Calculated properties

## Ba2 Co1 Cu2 O7 Y1 in Pmmm, (011) slab, terminated by a half layer of O, with CuO beneath
r2SCAN results
E_vac − EF: 3.85 eV

## Ba2 Ca1 Mo1 O6 in Fm-3m
r2SCAN results
E_above_hull: 0.0 meV per atom
cohesive energy Ec: 5.83 eV/atom
crystal density: 5.70 g/cm^3

## Ag2 Au9 Pd1 in P4/mmm
r2SCAN results
remark: metallic, and in good metals electrons carry most of the heat
B/G: 5.68
longitudinal acoustic velocity: 3.28 km/s
vt: 1.24 km/s
Debye velocity: 1.40 km/s
T_Debye: 162 K
minimum lattice thermal conductivity: 0.48 W/m-K

## Cl2 Hf1 I4 K2 in C2/m, +2.4% uniaxial strain parallel to [001]
RS-DDH results
calculated direct band gap: 4.097 eV

## C4 Ca1 O4 in I41/amd
r2SCAN results
E_above_hull: 352 meV per atom
cohesive energy Ec: 6.11 eV/atom
crystal density: 2.08 g/cm^3

## ScB12/ZnO(0001) interface
r2SCAN results
areal energy density of the interface: -1.74 J/m^2

## C1 La1 Ru2 Zn2 in P4/mmm
PET-OMat-S (machine-learned potential) results
lowest optical phonon frequency at Γ (imaginary shown as negative): 96.63 cm⁻¹

## Te5 Zr1 in Cmcm, conduction electrons
r2SCAN + spin-orbit coupling results
remark: The undoped crystal's own electrons and holes change the coefficient by 10 μV/K or more up to 10¹⁹ per cm³ at 300 K, up to 10²⁰ at 600 K and up to 10²⁰ at 900 K, and the second set's often at heavier doping and lower temperature too. Those values hang on the gap, and on giving electrons and holes the same relaxation time. r2SCAN usually makes a gap too narrow. HSE06 gives these bands a gap of 0.07 eV
(S²σ/τ)_max at T = 600 K: 130 ×10¹⁰ W/(m K² s)
(S²σ/τ)_max at T = 900 K: 150 ×10¹⁰ W/(m K² s)

## tetragonal ZrO2, interstitial Ar
r2SCAN with HSE06 band edges results
remark: further charges may be stable
zero-phonon energy for hole capture at a centre of charge -1: 5.15 eV
dFC (hole capture, initial charge state -1): 0.44 eV
average phonon energy for hole capture in charge state -1: 80 meV
lower limit of the Huang-Rhys parameter for hole capture at q = -1: 5.5
classical NMP hole-capture barrier (initial charge state -1): 12.69 eV
peak emission energy Eem for hole capture at charge -1 (if radiative): 4.72 eV

## Pt2 Rh1, (001)-oriented film, t ≈ 12 Å, outermost Pt atoms replaced with Pd
r2SCAN results
E_vac − EF: 5.08 eV

## Br1 Se1 Ta1 in C2/m
r2SCAN+rVV10 results
Bader volume averaged over Ta sites: 14.3 Å^3
Bader volume averaged over Se sites: 28.6 Å^3
Bader volume averaged over Br sites: 27.4 Å^3

## Bi1 F7 Ge1 in P21
HSE06 results
ion-clamped dielectric constant: 2.46
optical refractive index: 1.57
birefringence Δn: 0.015
optical reflectivity at photon energies below Eg: 0.049
high-frequency polarizability α∞: 9.87 Å³ per formula unit

## rock-salt YN, Y vacancy, under the most favorable growth conditions for the defect
r2SCAN with HSE06 band edges results
ΔEf(q = +3) with the Fermi energy at the VBM: 5.07 eV
ΔEf(q = -2) with the Fermi energy at the VBM: 7.87 eV
ΔEf(q = -3) with the Fermi energy at the VBM: 8.14 eV

## Be1 K4 P2 in R-3m, Be self-interstitial, under the most favorable growth conditions for the defect
r2SCAN+rVV10 with HSE06 band edges results
ΔEf(q = +2) with the Fermi energy at the VBM: -0.01 eV
ΔEf(q = 0) with the Fermi energy at the VBM: 2.62 eV

## C3H12AlN in R3m
r2SCAN results
remark: doubtful
directional harmonic mean hole mass ⟨1/mh*⟩⁻¹: 3.638 m₀

## Al2 Mg1 Te4 in I-4, T/K = 300
r2SCAN+rVV10 results
force from third-order IFCs as % of that from second-order IFCs at classical thermal displacements: 19
percent of heat-carrying phonon scattering due to four-phonon processes: 9
percentage of κ_lat carried by phonon coherences: 1

## S4 Sn1 Sr3 in Pmm2
r2SCAN+rVV10 and r2SCAN results
elastic constant C11: 96.8 GPa
elastic constant C12: 18.6 GPa
elastic constant C13: 44.9 GPa
elastic constant C22: 122 GPa
elastic constant C23: 17.8 GPa
elastic constant C33: 88.4 GPa

## Mg2 O3 Zn1 in P-3m1, Zn self-interstitial
HSE06 results
remark: further charges may be stable
(+1/+2) level relative to the valence band maximum: 4.20 eV
(+1/+2) level's depth below the conduction band minimum: 0.77 eV

## rock-salt ScN, valence-band holes
HSE06 + spin-orbit coupling results
thermopower at 600 K for a doping level of 1e+18 cm⁻³: 582 μV/K
thermopower at 600 K for a doping level of 1e+19 cm⁻³: 385 μV/K
thermopower at 600 K for a doping level of 1e+20 cm⁻³: 198 μV/K
thermopower at 600 K for a doping level of 1e+21 cm⁻³: 63 μV/K

## As2 Ba2 O1 Zn2 in C2/m
r2SCAN results
volume per atom: 22.8 Å³ per atom

## Pd4AgZn3 in Pmmm
r2SCAN results
calculated band gap Eg: 0.00 eV

## ordered Sc0.75In0.25N in Pmmm, -2.4% isotropic strain within the (010) plane
PBEsol results
lowest optical phonon frequency at Γ (imaginary shown as negative): 147.2 cm⁻¹

## Ca3Ga3TaSi2O14 in P321
HSEsol results
volume per atom: 12.1 Å³ per atom
lab value: volume = 12.34 Å³/atom (293 K, diffraction)

## ReSi23O48 in P1
r2SCAN results
bulk modulus B: 34 GPa